Calculated properties

With LAK, we obtain for K4Sn4As2SbP (Cm, monoclinic) (remark: doubtful: it includes the strain energy of another functional's geometry) a heat of formation of -0.42 eV per atom.
Calculations on Sr7Nb2O12 (P2/c, monoclinic) with MS2 yield a net magnetic moment μ of 0.00 μB/atom.
Calculations on Lu6IrBr10 (P-1) with r²SCAN+rVV10 yield an effective mass of holes in a direction inclined at 4° to [01−1] of 0.99 mₑ, an effective mass of holes in a direction inclined at 12° to [1−1−1] of 1.8 mₑ and a hole mass 15° off the bc-plane normal of 4.0 mₑ.
Calculations on SrLaAgZn (P4mm) with r²SCAN yield a real part of the relative permittivity at 633 nm of -8.1 and an imaginary part of the dielectric function at 633 nm of 12.
Calculations on antiperovskite La3InC with PBEsol yield an atomic volume of 27.6 Å³ per atom.
Calculations on TiRhIr2Al8 (P4/mmm, tetragonal) with PBEsol+DMFT yield a largest screened d-shell local moment in the paramagnetic phase of 0.250 Bohr magnetons, a highest instantaneous on-site magnetic moment of the d electrons of 1.689 Bohr magnetons and a QP mass enhancement of 1.109.
Calculations on CaPtH4(100) (Immm, orthorhombic) (11.6 Å thick film) with HISS (remark: doubtful: it includes the strain energy of another functional's geometry) yield an E_surf of 0.55 J/m^2.
With LDA, we obtain for W4CuGa (I422) (remark: without LO-TO splitting) a highest phonon wavenumber at q = 0 (without LO–TO splitting) of 334 cm^-1.
Calculations on a 2D sheet of boron monoselenide (parallel-stacked bilayer, Se on top of B) with r²SCAN+rVV10 yield an EA of 3.02 eV.
Calculations on Pd5AuAs2 (Immm, orthorhombic) with r²SCAN yield a ⟨q_Bader⟩(Pd) of -0.02 e, a ⟨q_Bader⟩(Au) of -0.27 e and a ⟨q_Bader⟩(As) of 0.19 e.
In the lab, C12H12Cu2N2O10 (P-1) shows a volume of 9.45 Å³/atom (293 K, diffraction). Calculations on C12H12Cu2N2O10 (P-1, triclinic) with r²SCAN+rVV10 yield an atomic volume of 8.8 Å³ per atom.
With r²SCAN, we obtain for HfWAl6 (P4/mmm) a bare plasma frequency ωpl of 2.88 eV, a √⟨v_F²⟩ of 3.84 ×10⁵ m/s, a λ × ρ0 of 25.0 ×10⁻¹⁶ Ω m², a min. plasma freq. of 2.48 eV, a maximum Drude plasma frequency of 3.07 eV and a product of resistivity and electron mean free path along the most favourable axis of 22.1 ×10⁻¹⁶ Ω m².